DFT results

1. pyrochlore Y2Ti2O7 (space group Fd-3m, #227): LDA (remark: the highest of several) longitudinal optical phonon frequency at the Γ point 734 cm-1
2. junction between ZnSe and ZnS, coherently strained to (110)-oriented ZnS0.5Se0.5: HSE06 + spin-orbit coupling CBM of ZnS relative to ZnSe -0.0290 eV, VBM of ZnSe relative to ZnS 0.749 eV, theoretical bandgap of ZnSe 2.33 eV, theoretical bandgap of ZnS 3.05 eV
3. HfZr3Zn2 (space group P4/mmm, #123): r2SCAN theoretical electronic band gap Eg with SOC included 0.00 eV
4. Ca3Zn2Sn3 (space group Cmcm): r2SCAN bulk elastic modulus 48 GPa
5. TlCoCrO6 (space group P312): SOGGA E_form -1.2 eV atom⁻¹
6. TiCu9 (space group C2/m, #12): r2SCAN unscreened intraband plasma energy 4.09 eV, lowest principal unscreened plasma frequency 3.32 eV, lowest plasmon energy 11.23 eV, LSPR quality factor −ε′/ε″ (λ = 633 nm) 0.22, opaque-surface solar absorptance α_sol 35 %, VLT (10 nm film) 16 %
7. C2H10CrN2O4 (space group P212121, #19): HSE06 theoretical smallest direct gap 4.76 eV, theoretical electronic band gap Eg with SOC included 4.76 eV
8. Mn5S6 (space group P-31c, #163): r2SCAN electric field gradient Vzz at S -4.62 ×10²¹ V/m², S quadrupolar asymmetry parameter ηQ 0.41, S quadrupolar coupling constant CQ (absolute value) 7.75 MHz, frequency of the uppermost S NQR line 3.98 MHz
9. BaAgTeSe3 (space group P21/m): r2SCAN+rVV10 resistivity × MFP, worst axis 530 ×10⁻¹⁶ Ω m²
10. CeAsSe (space group Pnma, #62): r2SCAN 450 nm reflectance 40 %, 550 nm reflectance 43 %, 633 nm reflectance 39 %, 650 nm reflectance 38 %
11. MgCd2S3 (space group Cmc21), electrons: r2SCAN + spin-orbit coupling thermoelectric power at 600 K and a carrier density of 1e+18 cm⁻³ -392 μV K⁻¹, thermoelectric power at 600 K and a carrier density of 1e+19 cm⁻³ -204 μV K⁻¹, thermoelectric power at 600 K and a carrier density of 1e+20 cm⁻³ -67 μV K⁻¹
12. La3Au3Bi4 (space group I-43d, #220), Bi interstitial, at the defect's most favorable μ limit: r2SCAN+rVV10 with HSE06 band edges defect formation energy of the -1 charge state for EF at the valence band edge 4.33 eV
13. B5P3AsSb (space group R3m), +5.4% shear strain between [1-100] and [0001]: PET-OMat-S (machine-learned potential) min. optical phonon freq. at Γ (imag. as negative) 85.69 cm-1
14. alpha-BiNbO4: r2SCAN theoretical band gap 3.5 eV [experiment: optical gap = 3.08 eV (at an unstated temperature, by diffuse reflectance, on a polycrystal)]
15. NaVO2F2 (space group P21, #4), F interstitial: r2SCAN with HSE06 band edges number of singly occupied orbitals in the +2 charge state 1, number of singly occupied orbitals in the +1 charge state 0.00, number of singly occupied orbitals in the -1 charge state 0.00
16. K2TiTeS2 (space group Cmcm, #63): r2SCAN+rVV10 modulus of rigidity (G) 14.9 GPa, Young's modulus (Y) 37.8 GPa, Poisson's ratio σ 0.26, crystal density 3.12 g/cm^3, bulk modulus (K) 25.3 GPa, universal anisotropy index (5G_V/GR + KV/KR − 6) 0.76
17. RbHgSb (space group P63/mmc): r2SCAN+rVV10 absorption cross section per unit volume of a small sphere in water from 400 to 700 nm 8.4 μm²/μm³, absorption cross section per unit volume of a small sphere in water from 700 to 1350 nm 3.2 μm²/μm³
18. CoNiCuAl (space group F-43m, #216): r2SCAN largest magnetic moment from the spin density integrated over an atomic sphere 1.42 μB
19. Sc6NiTe2 (space group P-62m, #189): r2SCAN cell volume per atom 22 Å^3/atom
20. CdGaPS (space group P3m1), temperature: 300: r2SCAN phonon thermal conductivity κph in the direction where it is highest, from the Boltzmann equation with r2SCAN at 300 K 21.24 W/mK, direction-averaged phonon thermal conductivity of the isotopically pure crystal at 300 K from the Boltzmann transport equation with r2SCAN 21.20 W/mK, four-phonon scattering fraction for heat-carrying modes at 300 K from the Boltzmann transport equation with r2SCAN 17.0 %, cutoff MFP giving half of the total lattice thermal conductivity at 300 K by the BTE with the r2SCAN meta-GGA 171.1 nm, BTE-calculated LTC along the a axis at 300 K using r2SCAN 21.24 W/mK, κph(300 K) parallel to b from the Peierls–Boltzmann equation at the r²SCAN level 21.24 W/mK
21. PN4H8At (space group P4/nbm, #125): HSE06 theoretical band gap 4.4 eV
22. TaTe2Br6 (space group P-1, #2): r2SCAN+rVV10 E_form -0.8 eV atom⁻¹
23. LaMnPoO6 (space group C2/c, #15): HSE06 theoretical smallest direct gap 2.03 eV, theoretical electronic band gap Eg with SOC included 2.07 eV
24. LiYAuTl (space group F-43m, #216): LDA theoretical Eg (direct) 1.100 eV